Calculated properties

When BaPtZnGe2 (I-4m2) is calculated with r2SCAN, the electronic density of states N(EF) with SO coupling is 0.39 per eV per atom.

When Sn2Co21B6 (Fm-3m, #225) (calculated at 600 K) is calculated with r2SCAN, the percentage ratio of third-order to harmonic forces under classical thermal sampling is 24, the percent 4-phonon contribution to τ⁻¹ of heat-carrying phonons is 8 and the wave-like tunneling share of κL in percent is 16.

When AlPt2La (P63/mmc, #194) is calculated with r2SCAN, the imaginary dielectric function ε2 (interband only) at 3 eV is 14 and the imaginary dielectric function ε2 (interband only) at 5 eV is 6.0.

When Sn2Ag2Ca (C2/m, #12) is calculated with r2SCAN, the E_form is -0.30 eV/atom.

We ran MACE-MPA-0 (machine-learned potential) on a neutral Hg_Na center in HgNa2Br4 (Cmmm, #65) (relative to the pure elements, supercell of 28 atoms) and found that its formation enthalpy is 2.98 eV.

When HfPb3Na2S6 (C2/m, #12) is calculated with r2SCAN, the shortest Hf–S bond length is 2.56 Å, the shortest Pb–S bond length is 2.84 Å and the shortest Na–S bond length is 2.86 Å.

When Al6Ga2Sc (C2/m, #12) is calculated with r2SCAN, the mean Sc Bader volume is 11.5 Å3, the mean Ga Bader volume is 21.0 Å3 and the mean Al Bader volume is 16.3 Å3.

When a film of cubic TiN (100) on cubic YN (100) is calculated with r²SCAN+rVV10 with HSE06 band edges (remark: this method failed a lab check: a barrier's change between two metals on one substrate), the barrier height ΦBn is -0.21 eV and the barrier height ΦBp is 1.28 eV.

We ran r2SCAN on ThCr2Si2-type Co2RbSe2 and found that its mean Rb Bader volume is 25.9 Å3, its mean Co Bader volume is 12.9 Å3 and its mean Se Bader volume is 29.0 Å3.

When CuScS2 (P3m1) is calculated with r2SCAN, the frequency of the highest polar LO mode is 395 1/cm.

We ran r2SCAN on Ta5Mn4Co (P4/mmm) and found that its d ln M/d ln V is 0.77 and its bulk modulus is 246 GPa.

When a Mg_Sc center in orthorhombic ScLaO3 (Pnma, #62) is calculated with HSE06, the ε(+/-) − Ev is 0.67 eV and the Ec − ε(+/-) is 5.17 eV.

When a (110)-oriented B11 AuTi surface is calculated with PBEsol, the workfunction is 4.59 eV.

We ran LDA on CClN (I4mm, #107) (remark: without LO-TO splitting) and found that its highest optical phonon frequency at Γ is 2233 1/cm. In the lab, CClN (Pmmn) shows a highest zone-centre phonon of 2210 cm⁻¹ (polycrystal, 78 K, Raman).

We ran PBEsol+DMFT at 600 K with a fixed double counting, paramagnetic on Ti5NiSb3 (P63/mcm) (double counting: fixed, bands: pbesol, kelvin: 600) and found that its DMFT gap in the paramagnetic phase is 0.0 eV, its mass enhancement m*/m from DFT+DMFT is 1.27, its DMFT Sommerfeld coefficient per mole of formula units is 23.2 mJ/(mol K²), its maximum persistent local moment μ_loc (one Cartesian component, paramagnetic DMFT) is 0.19 μ_B and its largest DMFT instantaneous local moment m_inst along the spin quantisation axis is 1.68 μ_B.

When Fe2NbBa3S9 (P-3m1, #164) (P = 0.5 GPa) is calculated with OFR2, the magnetization M is 0.52 Bohr magnetons per atom.

When interstitial F in cubic perovskite CsCaF3 (Pm-3m) is calculated with r²SCAN with HSE06 band edges, the ε(+/0) − Ev is 0.61 eV, the Ec − ε(+/0) is 8.63 eV, the ε(0/-) − Ev is 2.71 eV and the Ec − ε(0/-) is 6.53 eV.

When Ga2At3 (I41/amd, #141) (-1.5% equibiaxial strain in (110)) is calculated with SCAN+rVV10 (remark: doubtful), the D(E) averaged from about 0.2 eV below to about 0.2 eV above EF is 0.124 states/eV per atom.

We ran PBEsol+U on a (001)-oriented MoAl2O6 surface (P42/mnm, #136) (8.6 Å thick film) (remark: doubtful: it includes the strain energy of another functional's geometry) and found that its specific surface energy is 1.47 J/m².

When Nb2LuLaO8 (Cm, #8) is calculated with r²SCAN+D3(BJ)-ATM, the relative permittivity εr (electronic contribution, averaged over directions) is 4.839 and the mean long-wavelength refractive index is 2.200.

We ran r2SCAN on Ba2Pt3InGa4 (P-4m2) (remark: metallic, and in good metals electrons carry most of the heat) and found that its Pugh's ratio B/G is 4.03, its speed of sound (longitudinal) is 3.40 km/s, its transverse sound velocity is 1.47 km/s, its vm is 1.66 km/s, its TD is 177 K and its κph,min is 0.45 W m-1 K-1.

When La2MoTe3O12 (Pnma) is calculated with r2SCAN, the number of 5d electrons per lanthanum atom in filled states is 1.1, the lanthanum 5d band centre (filled states only, valence band top at zero) is -2.81 eV, the number of 4f electrons per lanthanum atom in filled states is 0.2, the lanthanum 4f band centre (filled states only, valence band top at zero) is -1.86 eV, the number of 4d electrons per molybdenum atom in filled states is 3.4 and the molybdenum 4d band centre (filled states only, valence band top at zero) is -3.86 eV.

We ran r²SCAN+rVV10 on MoYN2 (R-3m, #166) and found that its computed bandgap energy is 0.00 eV.

When ZrHfSbAs (P-3m1, #164) is calculated with r2SCAN, the ρλ along the worst axis is 54.5 ×10⁻¹⁶ Ω m².